Calculated properties

Calculations on Ni3Rh2Ir2 in C2/m with DFT (r2SCAN) yield a shear modulus of 130 GPa, a Young's modulus of 336 GPa, a Poisson ratio of 0.29, a density of 14.4 g/cm³, a hydrostatic bulk modulus of 266 GPa and a universal anisotropy index of 0.56. With DFT (r2SCAN), we obtain for Zr5TaFe4 in P4/mmm a log moment slope with log volume of 3.53 and a hydrostatic bulk modulus of 123 GPa. Calculations on the Pt3Sn (111)/1L-phosphorene junction with r2SCAN+rVV10 (remark: the sheet didn't stay whole) yield a unrelaxed work of separation of 2.298 J/m², a spacing of 2.346 Å, a work function of the contact of 5.219 eV and a change of vacuum level on adding the sheet of -0.603 eV. With r2SCAN+rVV10, we obtain for a (010)-oriented surface of SrAgCrTe3 in P21/m (film 6.3 angstroms in thickness) (remark: doubtful: it includes the strain energy of another functional's geometry) a surface energy of 0.76 J/m2. With DFT (r2SCAN), we obtain for RbScHBP2O9 in P-1 a field gradient Vzz (B) of 0.32 ×10²¹ V/m², a field gradient's asymmetry (B) of 0.20, a quadrupole coupling size (B) of 0.309 MHz and a highest NQR line (B) of 0.156 MHz. With DFT-PBEsol, we obtain for the (001) surface of rock-salt TaC in Fm-3m (8.9 Å film) a work function of 3.60 eV. In experiments on it, the work function is 4.3 eV ((001) face, experiment quoted from Aizawa). With r2SCAN+rVV10, we obtain for Ba8Pd3Au in R-3m an elastic constant (C11) of 28.9 GPa, an elastic constant (C12) of 11.7 GPa, an elastic constant (C13) of 9.0 GPa, an elastic constant (C33) of 14.7 GPa, an elastic constant (C44) of 5.5 GPa and an elastic constant (C14) of 1.4 GPa. Calculations on MgZr2C in P63/mmc with DFT (r2SCAN) yield a mean Bader basin volume (Mg) of 16.0 Å³, a mean Bader basin volume (Zr) of 22.6 Å³ and a mean Bader basin volume (C) of 15.3 Å³. With DD-RSH-CAM, we obtain for an oxygen dopant on an arsenic site (OAs) in AlAs (aluminum arsenide) a transition level above valence band (0/-1) of 1.64 eV and a transition level below conduction band (0/-1) of 0.61 eV. With DFT (r2SCAN), we obtain for Sc2MgPd4In in P4/mmm a resistivity times mean free path along worst axis of 10.4 ×10⁻¹⁶ Ω m². Calculations on In0.375Ga0.625As/In0.8125Ga0.1875As on InP(110) with HSE06 + SOC yield an electron barrier from the first layer into the second of -0.036 eV, a hole barrier from the first layer into the second of -0.079 eV, a computed first layer's gap of 0.575 eV and a computed second layer's gap of 0.460 eV. Calculations on ZrTi2Ni2Pd2As4 in Pm with DFT (r2SCAN) yield a nearest neighbours (Ni–As) of 2.29 Å, a nearest neighbours (Pd–As) of 2.48 Å, a nearest neighbours (Ti–As) of 2.58 Å and a nearest neighbours (Zr–As) of 2.66 Å.